{"formula": "18R-SnSe2", "sg": "R-3m", "xc": "HSE", "computed direct band gap [eV]": 1.54, "lab value": "SnSe2 (CdI2 type, P-3m1): smallest direct gap = 1.97 eV (single crystal, 77 K, allowed direct transitions, optical absorption edge)"}
{"formula": "Ca₂Bi₂O₂Se₃", "sg": "C2/m", "xc": "HSE", "computed direct band gap [eV]": 1.58, "computed energy gap including spin-orbit interaction [eV]": 0.95, "computed minimum vertical band gap in the presence of SOC [eV]": 1.04}
{"formula": "greenockite (CdS)", "xc": "HSE", "computed direct band gap [eV]": 2.23, "computed energy gap including spin-orbit interaction [eV]": 2.22, "lab value": "band gap = 2.4 eV (295 K), band gap = 2.58 eV (at 1.3 K)"}
{"formula": "Ba₃MnSb₂O₉", "sg": "C2/c", "xc": "HSE", "computed direct band gap [eV]": 3.06, "computed energy gap including spin-orbit interaction [eV]": 3.07}
{"formula": "BaW₂O₄(PO₄)₂", "sg": "P2₁/c", "xc": "HSE", "computed direct band gap [eV]": 5.39, "computed energy gap including spin-orbit interaction [eV]": 5.28}
{"formula": "Bi7O5F11", "sg": "C2", "case": "on the r2SCAN structure", "xc": "QSGW with the vertex", "computed direct band gap [eV]": 6.86, "lab value": "band gap = 4.05 eV (UV-vis diffuse reflectance)"}
{"formula": "La₂OSe₂", "sg": "Pnma", "xc": "HSE", "computed direct band gap [eV]": 2.56, "computed energy gap including spin-orbit interaction [eV]": 2.53}
{"formula": "La3O3S", "sg": "R-3", "xc": "HSE", "computed direct band gap [eV]": 1.05, "computed energy gap including spin-orbit interaction [eV]": 0.89}
{"formula": "PdSiF₆", "sg": "R3̄", "xc": "HSE", "computed direct band gap [eV]": 4.50}
{"formula": "V₂O₅", "sg": "Fdd2", "xc": "GW (G0W0@r2SCAN)", "computed direct band gap [eV]": 5.10, "spectral weight of the quasiparticle peak at the VBM": 0.71, "spectral weight of the quasiparticle peak at the CBM": 0.72, "lab value": "V2O5 (Pmmn): smallest direct gap = 2.3 eV (powder, diffuse reflectance)"}
{"formula": "VF₅", "sg": "P2₁", "xc": "r2SCAN+rVV10", "computed direct band gap [eV]": 3.40}
{"formula": "KPdZrF₇", "sg": "Pnna", "xc": "HSE", "computed direct band gap [eV]": 4.05}
{"formula": "Mg₂RhH₅", "sg": "P4/nmm", "xc": "HSE", "computed direct band gap [eV]": 2.52, "computed energy gap including spin-orbit interaction [eV]": 1.29}
{"formula": "Sc6NpO12", "sg": "R-3", "xc": "HSE", "computed direct band gap [eV]": 4.04}
{"formula": "Ra₂CeS₄", "sg": "Pbam", "xc": "HSE", "computed direct band gap [eV]": 2.38, "computed energy gap including spin-orbit interaction [eV]": 2.25, "computed minimum vertical band gap in the presence of SOC [eV]": 2.29}
{"formula": "SrVSi₂O₆", "sg": "C2/c", "xc": "r2SCAN+U", "computed direct band gap [eV]": 2.63}